We ran PBEsol on Ho4Ba3O9 (R3, No. 146) and found that its average volume per atom is 16.4 Å³ per atom. Experiment gives it a volume of 16.86 Å³/atom (diffraction).

When MnPtC2N2 (Cmcm, No. 63) is calculated with r2SCAN, the maximum local moment m_max is 4.02 μ_B, the μ_0M_s is 0.00 T, the magnitude of the spin polarisation P at the Fermi energy is 0.0 % and the energetic preference for ferromagnetism over the lowest-lying alternative ordering is -64 meV per magnetic atom.

We ran r2SCAN on anti-NiAs-type niobium nitride (biaxial ε∥ = -1%, (0001) plane) and found that its ρph(300 K) in the ab plane is 19.31 micro-ohm cm, its phonon resistivity ρph parallel to c at T = 300 K is 15.55 micro-ohm cm, its electron-phonon mass enhancement parameter λ is 0.172 and its mean free path le of conduction electrons at 300 K is 16.52 nm. When unstrained NbN (cubic, Fm-3m) is measured, the resistivity is 58 μΩ cm. When unstrained NbN (phase not stated) is measured, the resistivity is 78 μΩ cm and the electron–phonon coupling constant is 0.95 (femtosecond pump-probe reflectivity).

We ran r²SCAN+U on WMn2NiO6 (R3, No. 146) and found that its theoretical density is 6.67 g cm⁻³ and its formation energy ΔEcp relative to the most competing phases is 40 meV per atom.

We ran r²SCAN+U+rVV10 on MoLi2Br6 (R-3, No. 148) and found that its magnetic moment is 0.22 Bohr magnetons per atom.

When Mg2CaAs2 (P-3m1, No. 164) (at p = 3 GPa) is calculated with PBEsol, the softest optical mode frequency at q = 0 (negative if unstable) is 117.5 1/cm, the ε∞ (isotropic average) is 9.136, the orientation-averaged phonon thermal conductivity at 300 K is 7.707 W/m-K, the lattice thermal conductivity perpendicular to the c axis at 300 K is 7.804 W/m-K, the c-axis lattice thermal conductivity at 300 K is 7.511 W/m-K and the direction-averaged lattice contribution to the thermal conductivity at 300 K with every element isotopically pure is 7.795 W/m-K.

When HgPb4Te5 (P3m1, No. 156) is calculated with r²SCAN+rVV10, the static εr is 56.1.

We ran PBEsol on cubic antiperovskite K3OI (at p = 2 GPa) and found that its hole effective mass (harmonic mean over directions) is 1.142 m₀.